Calculated properties

Bi$_{2}$GeS$_{4}$ (Pnma, orthorhombic) | r2SCAN+rVV10 | vibrational Helmholtz free energy at 50 K: 27 meV per atom | vibrational Helmholtz free energy at 100 K: 21 meV per atom | vibrational Helmholtz free energy at 200 K: -2 meV per atom | vibrational Helmholtz free energy at 298 K: -37 meV per atom | vibrational Helmholtz free energy at 600 K: -186 meV per atom | vibrational Helmholtz free energy at 1000 K: -443 meV per atom
ordered Sr$_{0.5}$Ca$_{0.5}$ZnF$_{4}$(101) surface (I$\bar{4}$, tetragonal), F termination above Zn, F, F and SrF, from the bulk band edges | DFT (r2SCAN) | surface ionization potential: 8.63 eV
Hf$_{2}$GaC (P6$_{3}$/mmc, hexagonal) | DFT (r2SCAN) | minimum Hf–C interatomic distance: 2.27 Å | minimum Hf–Ga interatomic distance: 2.93 Å
Ca$_{2}$CuO$_{3}$ (Immm, orthorhombic) | PBEsol+U (remark: without LO-TO splitting) | top zone-centre optical mode: 670 cm⁻¹; vs expt.: highest zone-centre phonon = 670 cm⁻¹ (powder, FTIR transmission)